When C (Fd-3m) is measured, the smallest direct gap is 7.3 eV (ultraviolet reflectance with Kramers-Kronig analysis). MS0 predicts that diamond (carbon) has a theoretical minimum direct energy gap of 6.866 eV.
r²SCAN+rVV10 gives C9H19AlN2 (Pmmn) a zz component of the N electric-field-gradient tensor in its principal axis system of 5.68 ×10²¹ V/m², a η_Q(N) of 0.10, a magnitude of e²qQ/h at the N site of 2.81 MHz, a position of the highest-frequency peak in the nitrogen NQR spectrum of 2.18 MHz, a zz component of the Al electric-field-gradient tensor in its principal axis system of 4.54 ×10²¹ V/m² and a η_Q(Al) of 0.58.
HSE06+D3 gives Al4 Ga4 S4 Se1 Te3 (P3m1) ([11-20] axis strained uniaxially by -4.5%) a unit-cell edge length a of 7.557 Å, a cell parameter along the c axis of 8.396 Å, a theoretical density of 4.025 g cm⁻³, an average nearest-neighbor distance of 2.411 Å, a shortest Te nearest-neighbour distance of 2.575 Å and a longest Te bond length in the first coordination shell of 2.606 Å.
r²SCAN+rVV10 gives Cl2 Cs2 I2 Pd1 (Cmmm) an electron effective mass along a of 0.24 m0, a m_e* along b of 0.93 m0 and an electron effective mass along [001] of 24 m0.
r²SCAN+U gives Ga1 O4 V1 Zn1 (C2/m) an energy above hull (E_hull) of 16 meV/atom and a theoretical density of 5.63 g cm⁻³.
HSE06 hybrid DFT predicts that Al2SbP (P-4m2) has a theoretical VBM–CBM gap of 1.23 eV.
WC predicts that Ni1 Y2 Zn1 (P4/mmm) has a Debye temperature from elastic constants of 290.9 K.
Experimentally, BN (F-43m) has a cohesive energy of 6.76 eV per atom (with the zero-point energy taken out). AFQMC predicts that c-boron nitride has an E_coh of 6.780 eV atom⁻¹.
r2SCAN meta-GGA predicts that Mg2Zn16Ga (R3m) has a Re ε_r at 633 nm wavelength of -30 and an Im(ε) at 633 nm of 37.
r2SCAN meta-GGA predicts that Hf1 Li2 Mg1 Se4 (P2/m) has an energy spacing of the two uppermost valence bands of 0.00 eV.
r2SCAN meta-GGA predicts that the Al5 Sc1 Ti2(116) surface (I4/mmm) has a specific surface energy of 1.68 J/m².
r²SCAN+rVV10 predicts that Ga2 Mg2 S3 Te2 (P-3m1) has a Ga–S nearest-neighbor distance of 2.19 Å, a Mg–S nearest-neighbor distance of 2.59 Å and a Ga–Te nearest-neighbor distance of 2.62 Å.
r2SCAN meta-GGA gives Sr2RhCuZn6 (Fm-3m) a DOS at the Fermi level of 0.30 per eV per atom.
r2SCAN meta-GGA predicts that Ba3 Ir1 Lu2 O9 (P-3m1) has a VB1–VB2 splitting in the spin channel of the VBM of 0.00 eV.
r²SCAN with HSE06's shift gives glassy La/Sc-doped HfO2 (9 cation % La and 9 cation % Sc) (remark: a learned potential made the glass) a theoretical Tauc bandgap E_g of 5.433 eV and a refractive index at a wavelength of 633 nm of 2.104.
r2SCAN meta-GGA gives B2 C1 Np1 (R-3m) a magnetic moment of 0.00 μ_B/atom.